V2AlO4 in Fd-3m | r2SCAN meta-GGA | volume per atom: 10.0 Å³ per atom [measured: volume 9.82 Å³/atom (diffraction)]
NaIn(CO3)2 in P21/c | r2SCAN meta-GGA | volume per atom: 11.4 Å³ per atom
chromous sulfide in P4_2/mmc | r2SCAN meta-GGA | volume per atom: 20.2 Å³ per atom [measured: CrS (P63/mmc): volume 14.81 Å³/atom (diffraction)]
D022 VAl3 in I4/mmm, at 12 GPa | DFT (PBEsol) | volume per atom: 13.3 Å³ per atom
ThCaF6 in Cmmm | DFT (PBEsol) | volume per atom: 12.5 Å³ per atom
Si2GeSn in P-4m2, -1.5% biaxial strain in the (001) plane | r2SCAN meta-GGA | volume per atom: 23.7 Å³ per atom
GaRu in R-3m | PET-OMAD-S (machine-learned potential) | volume per atom: 13.3 Å³ per atom [measured: GaRu (Pm-3m): volume 13.64 Å³/atom (diffraction)]
ReKO2F4 in P-42_1m | r2SCAN+rVV10 | volume per atom: 17.2 Å³ per atom